Calculated properties

At the PBEsol level, HfTiPd4Al2 [P-6m2, no. 187] shows an elastic constant C33 of 275.8 GPa, an elastic constant C44 of 32.08 GPa, a Poisson's ratio (Hill average) of 0.363, a longitudinal speed of sound in a polycrystal of 5.056 km/s, a transverse speed of sound in a polycrystal of 2.344 km/s and an elastic Debye temperature of 311.6 K.

At the PBEsol level, PtZn2Si [P63/mmc, no. 194] shows an elastic constant C33 of 267.0 GPa, an elastic constant C44 of 30.19 GPa, a Poisson's ratio (Hill average) of 0.385, a longitudinal speed of sound in a polycrystal of 4.466 km/s, a transverse speed of sound in a polycrystal of 1.929 km/s and an elastic Debye temperature of 263.9 K.

According to PBEsol, PtAu8 [I4/mmm, no. 139] has an elastic constant C33 of 208.7 GPa, an elastic constant C44 of 42.22 GPa, a Poisson's ratio (Hill average) of 0.426, a longitudinal speed of sound in a polycrystal of 3.390 km/s, a transverse speed of sound in a polycrystal of 1.215 km/s and an elastic Debye temperature of 160.6 K.

According to optB86b-vdW, orthorhombic LaGaO3 [Pnma, no. 62] has an elastic constant C33 of 290 GPa, an elastic constant C44 of 93.1 GPa and an elastic constant C66 of 96.2 GPa.

At the rev-vdW-DF2 level, antifluorite Na2S [Fm-3m] shows an elastic constant C33 of 55.0 GPa, an elastic constant C44 of 18.0 GPa and an elastic constant C66 of 18.0 GPa. Measurements on it find a C44 of 21.3 GPa (antifluorite).

According to r2SCAN+D3, LiN3 [C2/m, no. 12] has an elastic constant C33 of 156 GPa, an elastic constant C44 of 4.9 GPa and an elastic constant C66 of 24.2 GPa.

At the PBEsol level, CaIn2GeO6 [R-3, no. 148] shows an elastic constant C33 of 116.0 GPa, an elastic constant C44 of 41.34 GPa, a Poisson's ratio (Hill average) of 0.255, a longitudinal speed of sound in a polycrystal of 5.754 km/s, a transverse speed of sound in a polycrystal of 3.302 km/s and an elastic Debye temperature of 461.5 K.

At the PBEsol level, Zr2VMo3N6 [P312, no. 149] shows an elastic constant C33 of 764.6 GPa, an elastic constant C44 of 244.1 GPa, a Poisson's ratio (Hill average) of 0.240, a longitudinal speed of sound in a polycrystal of 8.517 km/s, a transverse speed of sound in a polycrystal of 4.984 km/s and an elastic Debye temperature of 756.9 K.

At the HSE06 level, AlO(OH) [Pmn21] shows an elastic constant C33 of 343 GPa, an elastic constant C44 of 162 GPa and an elastic constant C66 of 128 GPa.

According to PBEsol, Pd5SbGe [P4/mmm] has an elastic constant C33 of 229.8 GPa, an elastic constant C44 of 53.70 GPa, a Poisson's ratio (Hill average) of 0.365, a longitudinal speed of sound in a polycrystal of 4.712 km/s, a transverse speed of sound in a polycrystal of 2.170 km/s and an elastic Debye temperature of 289.4 K.

According to PBEsol, Zr2PdPt3Al2 [P3m1] has an elastic constant C33 of 311.2 GPa, an elastic constant C44 of 57.72 GPa, a Poisson's ratio (Hill average) of 0.342, a longitudinal speed of sound in a polycrystal of 4.888 km/s, a transverse speed of sound in a polycrystal of 2.397 km/s and an elastic Debye temperature of 312.6 K.

At the PBEsol level, TaCu4Al3 [P4/mmm, no. 123] shows an elastic constant C33 of 185.1 GPa, an elastic constant C44 of 118.1 GPa, a Poisson's ratio (Hill average) of 0.289, a longitudinal speed of sound in a polycrystal of 5.554 km/s, a transverse speed of sound in a polycrystal of 3.024 km/s and an elastic Debye temperature of 424.8 K.

According to r2SCAN, TiSiC2 [R3m, no. 160] has an elastic constant C33 of 388.1 GPa, an elastic constant C44 of 35.40 GPa, a Poisson's ratio (Hill average) of 0.321, a longitudinal speed of sound in a polycrystal of 9.103 km/s, a transverse speed of sound in a polycrystal of 4.673 km/s and an elastic Debye temperature of 685.9 K.

According to PBEsol, Ru2AgNiAl4 [P4mm] has an elastic constant C33 of 203.8 GPa, an elastic constant C44 of 94.43 GPa, a Poisson's ratio (Hill average) of 0.283, a longitudinal speed of sound in a polycrystal of 6.123 km/s, a transverse speed of sound in a polycrystal of 3.367 km/s and an elastic Debye temperature of 468.9 K.

At the AM05 level, fcc Au shows an elastic constant C33 of 191 GPa, an elastic constant C44 of 37.2 GPa and an elastic constant C66 of 37.2 GPa. When Au (Fm-3m) is measured, the C44 is 42 GPa (fcc, 298 K).

According to PBEsol, SrY4Se5 [R-3m, no. 166] has an elastic constant C33 of 105.8 GPa, an elastic constant C44 of 62.25 GPa and a Poisson's ratio (Hill average) of 0.306.

At the revPBE+D3 level, rhombohedral perovskite PrAlO3 shows an elastic constant C33 of 397 GPa, an elastic constant C44 of 121 GPa and an elastic constant C66 of 108 GPa.

According to PBEsol, Nb2AlN [P63/mmc, no. 194] has an elastic constant C33 of 352.9 GPa, an elastic constant C44 of 156.5 GPa, a Poisson's ratio (Hill average) of 0.259, a longitudinal speed of sound in a polycrystal of 7.292 km/s, a transverse speed of sound in a polycrystal of 4.158 km/s and an elastic Debye temperature of 574.4 K.

At the vdW-DF2 level, NaMgF3 [Pnma] shows an elastic constant C33 of 121 GPa, an elastic constant C44 of 38.0 GPa and an elastic constant C66 of 42.6 GPa.

At the r2SCAN+D3 level, B2 TiFe shows an elastic constant C33 of 439 GPa, an elastic constant C44 of 96.3 GPa and an elastic constant C66 of 96.3 GPa. In the lab, TiFe (Pm-3m) shows a C44 of 74.9 GPa (B2 (CsCl type), ultrasonic resonance and velocity).

According to PBEsol, Ba3LaO4 [I4/mmm, no. 139] has an elastic constant C33 of 147.0 GPa, an elastic constant C44 of 37.31 GPa, a Poisson's ratio (Hill average) of 0.301, a longitudinal speed of sound in a polycrystal of 4.665 km/s, a transverse speed of sound in a polycrystal of 2.489 km/s and an elastic Debye temperature of 307.9 K.

According to PBEsol, Ti2ZrAl6 [P6/mmm, no. 191] has an elastic constant C33 of 187.6 GPa, an elastic constant C44 of 79.59 GPa, a Poisson's ratio (Hill average) of 0.271, a longitudinal speed of sound in a polycrystal of 7.064 km/s, a transverse speed of sound in a polycrystal of 3.962 km/s and an elastic Debye temperature of 515.9 K.

At the PBEsol level, Ti4IrZn3 [P4/mmm, no. 123] shows an elastic constant C33 of 170.7 GPa, an elastic constant C44 of 77.13 GPa, a Poisson's ratio (Hill average) of 0.358, a longitudinal speed of sound in a polycrystal of 5.143 km/s, a transverse speed of sound in a polycrystal of 2.422 km/s and an elastic Debye temperature of 330.3 K.

At the PBEsol level, Y2ZnGa3 [P3m1, no. 156] shows an elastic constant C33 of 91.33 GPa, an elastic constant C44 of 72.19 GPa, a Drude plasma energy (mean over directions) of 3.596 eV, a Drude plasma energy (in the basal plane) of 3.835 eV, a Drude plasma energy (along c) of 3.062 eV and a resistivity times mean free path, ρλ (mean over directions) of 17.04 10⁻¹⁶ Ω m².